[mBEEF] Mo6Ta (Fmmm) (remark: doubtful: it includes the strain energy of another functional's geometry): formation energy per atom = 0.0 eV per atom
[r2SCAN] Cs2Ga9K (I-4m2): average volume per atom = 25 A^3/atom
[r2SCAN] FNaO12P3Sr3Y (P-3): modulus of rigidity = 40.6 GPa, Young's modulus of elasticity = 105 GPa, Poisson's coefficient ν = 0.29, volumetric mass density = 4.03 g/cm3, bulk modulus of elasticity = 81.9 GPa, Ranganathan–Ostoja-Starzewski anisotropy index = 0.42
[MS-B86bl] AuC2HgTa4 (P-6m2): average volume per atom = 15 A^3/atom
[r2SCAN+rVV10] orthorhombic antimony triselenide (Pnma), (101) surface plane, Se-terminated, with Se beneath, from the bulk band edges: E_vac − E_VBM = 5.4 eV [observed: Sb2Se3 (orthorhombic, Pbnm setting, Pnma): surface ionisation energy = 5.13 eV ((100) face, XPS valence band edge and secondary electron cut-off)]
[PET-OMAD-S (machine-learned potential)] BLiTi (Cmcm): average volume per atom = 13 A^3/atom
[r2SCAN+rVV10] P-6m2 WN(10-10) on Pm-3m ZrRu(100): work of separation (WoS) = 4.17 J/m², shortest nearest-neighbor distance across the interface = 2.11 Å, contact potential difference (CPD) = 0.851 eV
[r2SCAN] AlGe4Pt3Sr2 (P-4m2): intensity reflection coefficient at 450 nm = 42 %, intensity reflection coefficient at 550 nm = 48 %, intensity reflection coefficient at 633 nm = 52 %, intensity reflection coefficient at 650 nm = 54 %
[LDA] InAuSn (I4/mmm) (remark: doubtful: it includes the strain energy of another functional's geometry): formation energy per atom = 0.0 eV per atom
[HSE12s] Se2Te (P2_1): calculated bandgap = 1.4 eV
[r2SCAN] TiNi4Al5 (P4/mmm), (110) surface, 4.0 Å film: density of states within about 0.2 eV of the Fermi energy = 0.549 states/eV per atom, spin polarization ratio near the Fermi energy = 9.89 %, maximum local spin moment = 0.802 μ_B
[r2SCAN] Gd3O8Re (P2_1/c): electron density-of-states effective mass = 3.4 mₑ, electron effective density of states (Nc) at 300 K = 1.5e+20 per cm³, separation between the lowest conduction band and the next one of the same spin = 0.02 eV, hole effective mass = 11 mₑ, mdh* = 7.6 mₑ, effective density of states in the valence band at 300 K = 5.3e+20 per cm³
[r2SCAN] Ni2Al9 (P21/c): Ni 3d projected DOS at the Fermi level (states/eV per Ni atom) = 0.32, Al 3p projected DOS at the Fermi level (states/eV per Al atom) = 0.23
[PBEsol] ordered W0.5Mo0.5O3 (R3m), under an applied pressure of 6 GPa: lowest q = 0 optical phonon frequency ν_opt (minus sign if imaginary) = -97.83 1/cm
[r2SCAN] Cu3SiSr (P4/nmm): modulus of rigidity = 30.7 GPa, Young's modulus of elasticity = 81.9 GPa, Poisson's coefficient ν = 0.33, volumetric mass density = 5.81 g/cm3, bulk modulus of elasticity = 81.5 GPa, Ranganathan–Ostoja-Starzewski anisotropy index = 1.6
[r2SCAN] C4ScZr3 (P2/c): modulus of rigidity = 144 GPa, Young's modulus of elasticity = 352 GPa, Poisson's coefficient ν = 0.22, volumetric mass density = 5.86 g/cm3, bulk modulus of elasticity = 210 GPa, Ranganathan–Ostoja-Starzewski anisotropy index = 0.01
[r2SCAN+rVV10 with HSE06 band edges] AgGaTe2(110) (I-42d)/CdZnTe2(112) (P-4m2) [zincblende (110)] heterostructure, fit 2 (remark: not checked against measurements): Ev(AgGaTe2) - Ev(CdZnTe2) = 0.20 eV, Ec(AgGaTe2) - Ec(CdZnTe2) = -0.27 eV
[r2SCAN] CdCu2S4Si (Pmn2_1), temperature: 300 K: frequency below which phonons contribute 50% of κL = 35 1/cm, frequency below which phonons contribute 90% of κL = 55 1/cm
[HSE06] Ni3Sb4U3 (I-43d): calculated bandgap = 0.9 eV [observed: band gap = 0.27 eV (Y3Au3Sb4 type, polycrystal, thermal gap from exp(Eg/2kT) above about 230 K, resistivity and Hall effect)]
[r2SCAN+rVV10 with HSE06 band edges] P-4m2 HgCdTe2(001) [zincblende (100)] on Imm2 SrSi6N8(100): Ev(HgCdTe2) - Ev(SrSi6N8) = 1.30 eV, Ec(HgCdTe2) - Ec(SrSi6N8) = -2.70 eV
[PBEsol+DMFT at 600 K with a fixed double counting, paramagnetic] AlFeSi (P4mm): DMFT spectral gap in the paramagnetic state = 0.0 eV, DFT+DMFT mass enhancement factor = 1.24, γ_DMFT per f.u. = 3.5 mJ/(mol K²), maximum root-mean-square z component of the instantaneous local moment in DMFT = 1.61 μ_B, largest dynamically screened local magnetic moment along a single axis in the paramagnetic phase (DMFT) = 0.16 μ_B
[r2SCAN+rVV10] HgPd2Rb2 (R-3m): first-neighbor distance r(Pd–Hg) = 2.72 Å, first-neighbor distance r(Rb–Pd) = 3.09 Å
[PBEsol] Be2CuGaTe4 (I-42m): hole effective mass (harmonic mean over directions) = 0.232 mₑ, Voigt–Reuss–Hill shear modulus = 32.34 GPa, Young's modulus (Voigt–Reuss–Hill average) = 81.92 GPa, C11 = 87.89 GPa, C12 = 43.49 GPa
[PBE0] BN (F-43m), O on N's site next to S on N's site: E_bind (O_N[1+] + S_N[1+] → (O_N-S_N)[2+], positive if bound) = -0.77 eV, E_bind (O_N[1−] + S_N[1+] → (O_N-S_N)[0], positive if bound) = 1.41 eV
[r2SCAN] AlCa (Pbcm): width of the photon-energy range with hyperbolic dispersion = 0.00 eV, avg. Im ε_inter for λ from 800 to 2500 nm = 38
[r2SCAN] TaAsP (P2/c), -0.8% uniaxial strain along [010]: maximum distance from P to its first-shell neighbors = 2.978 Å, strain averaged over the two transverse directions = 0.143 %
[r2SCAN] AgBa2In4Zn3 (P-4m2): unscreened Drude plasma energy = 4.69 eV, lowest bare plasma energy over all polarisations = 4.04 eV, lowest plasmon energy = 10.16 eV, LSPR quality factor −ε′/ε″ (λ = 633 nm) = 0.33, solar absorptivity of the opaque material = 37 %, visible light transmission (VLT) through a 10 nm film = 28 %
[r2SCAN + spin-orbit coupling] BiCuS (P1) (remark: The undoped crystal's own electrons and holes change the coefficient by 10 μV/K or more up to 10²¹ per cm³ at 300 K, up to 10²¹ at 600 K and up to 10²¹ at 900 K, and the second set's often at heavier doping and lower temperature too. Those values, of which some even have their sign reversed, hang on the overlap, and on giving electrons and holes the same relaxation time. r2SCAN can close a real gap. HSE06 gives these bands no gap): S_undoped(300 K) = 4 μV K⁻¹, S_undoped(600 K) = 2 μV K⁻¹, S_undoped(900 K) = -2 μV K⁻¹
[r2SCAN with HSE06 band edges] BeCd3S4 (P-43m), v_Cd (remark: further charges may be stable): unpaired electron count at charge +4 = 0.00, unpaired electron count at charge +2 = 0.00, unpaired electron count at charge -1 = 1, unpaired electron count at charge -2 = 0.00
[r2SCAN + spin-orbit coupling] TlAlO2 (Fd-3m), electrons: largest ratio of power factor to scattering time at 300 K with a thermopower of at least 100 μV/K in magnitude = 2.6 ×10¹⁰ W/(m K² s)
[r2SCAN+rVV10] SiTe2(10-10) (P-3m1) with a TiGa3(101) (I4/mmm) overlayer, fit 3: work of separation (WoS) = 1.63 J/m², shortest nearest-neighbor distance across the interface = 2.40 Å, contact potential difference (CPD) = 0.0983 eV
[r2SCAN] Ge(001) covered by AuCu3: γ_int = 0.91 J/m²